Calculated properties

We ran HSE06 on TlCaTeBr [R3m] and found that its calculated bandgap energy is 2.80 eV.
When monoclinic Ti-Ag-Al compound TiAgAl5 [Cm] is calculated with HSE06, the calculated bandgap energy is 0.00 eV.
We ran HSE06 on Ba3EuTa2O9 [P-3m1] and found that its calculated bandgap energy is 0.82 eV.
We ran HSE06 on orthorhombic calcium tantalum oxynitride (CaTaO2N) [Pmc21] and found that its calculated bandgap energy is 2.62 eV. Experiment gives CaTaO2N (alloy, Pnma) a band gap of 2.44 eV.
When rhombohedral Al7P2AsSb4 [R3m] is calculated with r2SCAN, the calculated bandgap energy is 0.75 eV.
When monoclinic zirconium ditelluride (ZrTe2) [C2/m] is calculated with HSE06, the calculated bandgap energy is 0.00 eV.
When orthorhombic silver copper cobalt fluoride (AgCuCo2F8) [Cmmm] is calculated with HSE06, the calculated bandgap energy is 0.41 eV.
We ran r2SCAN on hexagonal scandium chromium silicide (ScCr6Si6) [P6/mmm] and found that its calculated bandgap energy is 0.00 eV.
When monoclinic Cs2NbCl2F4 [C2/m] is calculated with r²SCAN+rVV10, the calculated bandgap energy is 0.76 eV.
When CaZnSi [Cmcm] is calculated with HSEsol, the calculated bandgap energy is 0.00 eV.
When monoclinic magnesium pyrovanadate (Mg2V2O7) [C2/m] is calculated with HSE06, the calculated bandgap energy is 4.15 eV.
We ran HSE06 on Ru8Ga [I4/mmm] (on the lattice of Cu8Ga) and found that its calculated bandgap energy is 0.00 eV.
We ran PBEsol on Zr4Nb4AlGa3 [Amm2] and found that its calculated bandgap energy is 0.00 eV.
We ran GFN1-xTB (tight binding) on LiAg3I4 [I-42m] (+1% biaxial strain in the (001) plane) and found that its calculated bandgap energy is 2.89 eV.
When trigonal plutonium manganese beryllium hydride (PuMnBe2H8) [P-31m] is calculated with HSE06, the calculated bandgap energy is 2.49 eV.
We ran r2SCAN on cubic lithium scandium cobalt antimonide (LiScCoSb) [F-43m] and found that its calculated bandgap energy is 1.11 eV.
When C14H6Ag2N2O10U [P-1] is calculated with HSE06, the calculated bandgap energy is 3.49 eV.
We ran HSE06 on orthorhombic magnesium gallium arsenide (Mg3GaAs3) [Pnma] and found that its calculated bandgap energy is 0.88 eV.
When tetragonal silver copper titanium sulfide (Ag2Cu2TiS4) [I-42m] is calculated with vdW-DF-C09, the calculated bandgap energy is 1.59 eV.
We ran HSE06+D3 on rhombohedral gallium trifluoride (GaF3) [R-3c] and found that its calculated bandgap energy is 7.74 eV. In the lab, it shows a band gap of 9.6 eV (rhombohedral).
When cubic iron (Fe) [Fm-3m] is calculated with GW (G₀W₀@PBEsol) (remark: doubtful), the calculated bandgap energy is 0.00 eV. Experimentally, Fe (phase not stated) has a band gap of 0 eV (a metal, no gap).
When monoclinic niobium molybdenum telluride (NbMoTe4) [Pm] is calculated with HSE06, the calculated bandgap energy is 0.00 eV.
We ran r2SCAN on orthorhombic Zr-Pd-Zn compound ZrPd6Zn5 [Cmmm] and found that its calculated bandgap energy is 0.00 eV.
We ran PBEsol on tetragonal Al-Ni-Pt compound AlNiPt2 [P4/mmm] and found that its calculated bandgap energy is 0.00 eV.
When monoclinic Li6Ac2AsP3 [Cm] is calculated with r2SCAN, the calculated bandgap energy is 1.03 eV.
We ran B1WC on hexagonal magnesium cyanamide (MgCN2) [P63/mmc] (+0.75% [1-100]/[11-20] shear strain) and found that its calculated bandgap energy is 4.87 eV.
When hexagonal Cr-Ir compound CrIr5 [P-62m] is calculated with LAK, the calculated bandgap energy is 0.00 eV.
When orthorhombic calcium zinc fluoride (CaZnF4) [Cmc21] is calculated with r2SCAN, the calculated bandgap energy is 5.11 eV.
When K2ScF5 [C2/m] is calculated with HSE06, the calculated bandgap energy is 9.24 eV.
We ran HSE06 on tetragonal strontium chromium oxide (SrCrO2) [P4/mmm] and found that its calculated bandgap energy is 2.03 eV.
We ran evGW0 on orthorhombic Ga5As3Se3 [Pmm2] and found that its calculated bandgap energy is 1.80 eV. When Ga2.5As1.5Se1.5 (alloy, sphalerite, F-43m) is measured, the band gap is 1.6 eV (conductivity and Hall vs temperature).
We ran OFR2 on tetragonal Ti-Nb compound Ti4Nb3 [I4/mmm] and found that its calculated bandgap energy is 0.00 eV.